| crystal | case | method | lowest Ce³⁺ 4f–5d absorption energy [eV] |
|---|---|---|---|
| perovskite lanthanum lutetium oxide | site: Lu | PBEsol ΔSCF, scaled to measurement | 2.60 |